We ran LDA on MnCo2CuN [P4/mmm] (remark: doubtful) and found that its volume per atom is 9.7 Å³/atom. When Sc5N4 [R-3m] is calculated with r²SCAN, the r2SCAN square-wire resistivity ρ (w = 8 nm, T = 300 K, any SOC correction included) is 51.9 μΩ·cm, the Drude momentum relaxation time of electrons at 300 K in r2SCAN, with any spin-orbit coupling correction included is 21.7 fs, the electrical resistivity due to phonon scattering at 77 K in the Ziman approximation, using r2SCAN with any correction for spin-orbit interaction is 1.64 μΩ·cm, the r2SCAN plasma energy including any spin-orbit correction is 2.47 eV, the temperature coefficient of the phonon-limited resistivity at 300 K is 0.480 % per K and the resistivity anisotropy ρ_max/ρ_min (r2SCAN, with any spin-orbit correction) is 5.38. We ran r²SCAN+SOC on mobile holes (h⁺) in Y3SbO3 [C2/m] (remark: The undoped crystal's own electrons and holes change the coefficient by 10 μV/K or more up to 10¹⁸ per cm³ at 600 K and up to 10¹⁹ at 900 K, and the second set's often at heavier doping and lower temperature too. Those values hang on the gap, and on giving electrons and holes the same relaxation time. r2SCAN usually makes a gap too narrow. HSE06 gives these bands a gap of 0.95 eV) and found that its largest ratio of power factor to scattering time at 300 K is 19 ×10¹⁰ W/(m K² s), its largest ratio of power factor to scattering time at 600 K is 43 ×10¹⁰ W/(m K² s) and its largest ratio of power factor to scattering time at 900 K is 66 ×10¹⁰ W/(m K² s). We ran r²SCAN on Sr2CaGa [P4/mmm] and found that its DOS at the Fermi level is 0.76 per eV per atom. When KBi2CuS4 [Cmc2_1] is calculated with r²SCAN, the hole mass along the a-axis is 0.46 m_e and the hole eff. mass (c direction) is 7.2 m_e. When Y3ZrAl8 [R3m] is calculated with r²SCAN (remark: metallic, and in good metals electrons carry most of the heat), the bulk/shear modulus ratio is 1.20, the speed of sound (longitudinal) is 6.95 km s⁻¹, the transverse elastic wave velocity vt is 4.37 km s⁻¹, the mean sound speed is 4.81 km s⁻¹, the TD is 532 K and the theoretical minimum κL is 1.2 W/(m·K). We ran HISS+SOC on Mo3B4 [Immm] (constrained to the Cr3B4 lattice) and found that its computed Eg is 0.00 eV. We ran r²SCAN+rVV10 on monolayer TiS3 on Pd(111) (remark: the sheet didn't stay whole) and found that its unrelaxed work of adhesion is 1.931 J m⁻², its vertical separation dz at the interface is 2.153 Å, its WF of the contact is 5.310 eV and its ΔE_vac on adding the sheet is -0.171 eV. When Ag2PbO2 [C2/c] is calculated with HSE06, the volume per atom is 18.4 Å³/atom. Experiment gives it a volume of 17.34 Å³/atom (diffraction). We ran mBEEF on CuInSeS [P1] (P1 atomic arrangement with 58% mixed pairs) (remark: doubtful: it includes the strain energy of another functional's geometry) and found that its ΔEf is -0.48 eV per atom. When δ-TiH2 is calculated with optB86b-vdW, the ΔEf is -0.53 eV per atom. As measured, it has a formation enthalpy of -140 kJ/mol, or -0.483 eV per atom. We ran r²SCAN on MnCoGe [P-62m] and found that its Drude plasma energy ħΩ_p is 3.37 eV, its square root of the mean-square Fermi velocity is 4.63 ×10⁵ m/s, its product of resistivity and mean free path is 24.3 ×10⁻¹⁶ Ω m², its ωp,min is 3.15 eV, its ωp,max is 3.78 eV and its ρλ along the most favorable axis is 21.4 ×10⁻¹⁶ Ω m².